Simulation summary

Q: What does r2SCAN meta-GGA give for BaB4S7 [Pmn2_1, no. 31]?
A: The ε(0) is 10.

Task: estimate the r2SCAN meta-GGA result for KRhF6 [R-3].
Answer: rms thermal displacement of K atoms parallel to c at 298 K 0.158 Å, root mean square atomic displacement (K, ⊥ c, 298 K) 0.187 Å, rms thermal displacement of Rh atoms parallel to c at 298 K 0.131 Å, root mean square atomic displacement (Rh, ⊥ c, 298 K) 0.135 Å, rms thermal displacement of F atoms parallel to c at 298 K 0.196 Å and root mean square atomic displacement (F, ⊥ c, 298 K) 0.178 Å

Q: What does r2SCAN+U give for BiMgFeO5 [P2_1/c, no. 14]?
A: The size of the Mg NMR quadrupolar coupling C_Q is 4.76 MHz, the highest ν_NQR(Mg) is 1.33 MHz, the principal EFG component V_zz at the Fe site is 6.03 ×10²¹ V/m² and the Fe quadrupolar asymmetry parameter η_Q is 0.54.

Q: What does r2SCAN+rVV10 give for (Al2O3)0.309(SiO2)0.302(HfO2)0.259(Ta2O5)0.129 glass (remark: a learned potential made the glass)?
A: The density is 5.23 g/cm³.

Task: estimate the HSE06 hybrid DFT result for Pt6InSi [P4/mmm, no. 123].
Answer: near-Fermi-level density of states (DOS, window half-width ≈ 0.2 eV) 0.380 states/eV per atom, modulus of rigidity (Hill average) 62.62 GPa, Hill Young's modulus E_H 172.6 GPa, elastic stiffness constant C11 286.6 GPa, elastic stiffness constant C12 221.6 GPa and elastic stiffness constant C13 198.6 GPa

Q: What does r2SCAN meta-GGA give for Ca2Ge [Fm-3m] (+0.75% biaxial strain in the (001) plane)?
A: The average volume per atom is 31 Å^3/atom.
Measurements on unstrained Ca2Ge (P63mc) find a volume of 31.39 Å³/atom (diffraction).

Task: estimate the r2SCAN+rVV10 result for Al2Se3 (dialuminum triselenide) [I4_1md, no. 109].
Answer: Pugh's ductility index (B/G) 1.61, longitudinal sound velocity 3.91 km s⁻¹, shear-wave speed c_s 2.28 km s⁻¹, average sound speed v_avg 2.52 km s⁻¹, Debye temp. 250 K and κ_L,min 0.52 W/m·K

Task: estimate the r2SCAN+rVV10 result for KNbO(SeO3)2 [Cmc2_1, no. 36].
Answer: O 2p PDOS per atom integrated over occupied states 4.9 and occupied O 2p band center relative to the valence band maximum -2.48 eV

Task: estimate the r2SCAN meta-GGA result for Ti6MoAl [R-3m, no. 166].
Answer: (ρλ)_max (worst transport axis) 34.6 ×10⁻¹⁶ Ω m²

Q: What does HSE06 hybrid DFT give for a fluorine-on-oxygen substitution (F_O) in Cs3Y(PO4)2 [P2_1, no. 4] (site 2a at 0.43 0.32 0.99)?
A: The trap level E_t − E_v (+/-) is 4.20 eV and the trap depth E_c − E_t (+/-) is 2.05 eV.

Task: estimate the r2SCAN meta-GGA result for the (11-20) surface of BiGaF6 [R-3, no. 148] (top layer F, then 2 F).
Answer: displacement of surface fluorine atoms away from the middle of the slab -0.75 Å

Task: estimate the r2SCAN with HSE06 band edges result for a chromium-on-lanthanum substitution (Cr_La) in hexagonal lanthanum sesquioxide [P-3m1, no. 164] (in the growth that favours it most).
Answer: defect formation enthalpy with the Fermi energy at midgap 2.14 eV

Q: What does r2SCAN meta-GGA give for Ti2WAl [Fm-3m]?
A: The R(450 nm) is 53 %, the R(550 nm) is 55 %, the R(633 nm) is 57 % and the R(650 nm) is 58 %.

Task: estimate the r2SCAN meta-GGA result for the (100) surface of C15 LuRh2 [Fd-3m, no. 227] (top layer Lu, then 2 Rh).
Answer: workfunction 3.3 eV

Task: estimate the PET-MAD-S 1.6 (machine-learned potential) result for Al3P2As [I-4m2, no. 119].
Answer: lowest q = 0 optical phonon frequency ν_opt (minus sign if imaginary) 112.8 cm^-1, orientation-averaged phonon thermal conductivity at 300 K 56.50 W/m·K, basal-plane (⊥ c) lattice thermal conductivity at T = 300 K 64.18 W/m·K and mean phonon thermal conductivity κ_ph at 300 K, excluding phonon-isotope scattering 56.50 W/m·K

Q: What does r2SCAN+rVV10 give for melt-quenched amorphous Hf0.83W0.17Ox (remark: a learned potential made the glass)?
A: The mean Born effective charge of hafnium is 5.03 e, the mean Born effective charge of oxygen is -2.37 e and the mean Born effective charge of tungsten is 5.88 e.

Q: What does r2SCAN shifted to the HSE06 gap give for Ce2O2Te [I4/mmm]?
A: The computed blueshift of the absorption onset from the bandgap is 0.27 eV, the direct-transition absorption onset at α = 10 × 10⁴ cm⁻¹ is 2.97 eV, the α at 589 nm (direct transitions only) is 0.00 per μm and the ideal PCE at 0.5 μm absorber thickness (direct transitions only) is 7.3 %.

Q: What does r2SCAN meta-GGA give for CaMg4S5 [C2/m]?
A: The Pugh's ductility index (B/G) is 1.45, the longitudinal sound velocity is 7.34 km s⁻¹, the shear-wave speed c_s is 4.40 km s⁻¹, the average sound speed v_avg is 4.87 km s⁻¹, the Debye temp. is 546 K and the κ_L,min is 1.3 W/m·K.

Task: estimate the r2SCAN meta-GGA result for Pd8Ga2Sb [C2/m, no. 12].
Answer: average volume per atom 16 Å^3/atom

Task: estimate the r2SCAN meta-GGA result for Ca2Y5Fe2 [Cmce, no. 64].
Answer: Y 4d PDOS per atom integrated over occupied states 2.1, barycentre of the filled part of the Y 4d band referenced to the Fermi energy -1.26 eV, Fe 3d PDOS per atom integrated over occupied states 6.8 and barycentre of the filled part of the Fe 3d band referenced to the Fermi energy -2.34 eV

Task: estimate the r2SCAN+rVV10 result for Al2SbTe4 [P4/nnc].
Answer: vibrational free energy F_vib at T = 50 K 26 meV per atom, vibrational free energy F_vib at T = 100 K 20 meV per atom, vibrational free energy F_vib at T = 200 K -6 meV per atom, vibrational free energy F_vib at T = 298 K -43 meV per atom, vibrational free energy F_vib at T = 600 K -199 meV per atom and vibrational free energy F_vib at T = 1000 K -464 meV per atom

Task: estimate the r2SCAN meta-GGA result for LaGaO2S [P4mm, no. 99].
Answer: compression modulus 104 GPa

Q: What does r2SCAN with HSE06's shift give for melt-quenched amorphous Sb0.39Te0.24Ge0.19Se0.18 (remark: a learned potential made the glass; this method failed a lab check: Tauc gap, between like materials)?
A: The computed Tauc gap is 0.465 eV.

Q: What does r2SCAN+rVV10 give for C10H8N12O2Zn2 [C2/c, no. 15]?
A: The Zn 3d PDOS per atom integrated over occupied states is 9.9, the occupied Zn 3d band center relative to the valence band maximum is -5.49 eV, the C 2p PDOS per atom integrated over occupied states is 2.5, the occupied C 2p band center relative to the valence band maximum is -5.63 eV, the O 2p PDOS per atom integrated over occupied states is 4.9 and the occupied O 2p band center relative to the valence band maximum is -3.92 eV.

Q: What does r2SCAN meta-GGA give for Sr2Cu4AuGe3 [P-4m2]?
A: The (ρλ)_max (worst transport axis) is 42.7 ×10⁻¹⁶ Ω m².

Task: estimate the rev-vdW-DF2 result for rock-salt stannous selenide [Fm-3m, no. 225] (started as Pmmn).
Answer: ΔE_f -0.5 eV per atom
Measurements on SnSe (Pnma) find a formation enthalpy of -94.1 kJ/mol, or -0.488 eV/atom (298 K).

Q: What does r2SCAN+rVV10 give for melt-quenched amorphous zinc indium oxide (In/(Zn+In) = 0.31) (remark: a learned potential made the glass)?
A: The density is 6.10 g/cm³.

Task: estimate the r2SCAN meta-GGA result for Y3Zn3Al [C2/m].
Answer: principal EFG component V_zz at the Al site 1.55 ×10²¹ V/m², Al quadrupolar asymmetry parameter η_Q 0.65, size of the Al NMR quadrupolar coupling C_Q 5.51 MHz and highest ν_NQR(Al) 1.55 MHz

Q: What does GGA-PBEsol give for SnPbBe2SeTe3 [Pm]?
A: The modulus of rigidity (Hill average) is 20.46 GPa, the Hill Young's modulus E_H is 52.33 GPa, the Voigt-Reuss-Hill Poisson ratio ν_VRH is 0.279, the longitudinal wave velocity of the polycrystalline aggregate is 3.272 km s⁻¹, the transverse elastic wave velocity in the polycrystal is 1.811 km s⁻¹ and the θ_D^el is 200.7 K.

Q: What does r2SCAN meta-GGA give for Cs2TeO3 (caesium tellurite) [P321, no. 150]?
A: The unit-cell parameter a is 6.797 Å, the length of lattice vector c is 7.989 Å, the density is 4.586 g/cm³ and the mean nearest-neighbor separation is 2.278 Å.
As measured, it has a = 6.79, c = 7.972 Å.

Task: estimate the HSE06 hybrid DFT result for FeCrN2 [I-42d, no. 122].
Answer: computed single-spin-channel band gap 2.45 eV

Task: estimate the r2SCAN+rVV10 and r2SCAN result for ordered MgSnAs1.5P0.5 [C2, no. 5].
Answer: peak electromechanical coupling k² of the shear thickness mode 0.3 %, maximum effective transverse piezoelectric coefficient e_31,f 0.13 C m⁻² and maximum energy harvesting figure of merit 0.2 GPa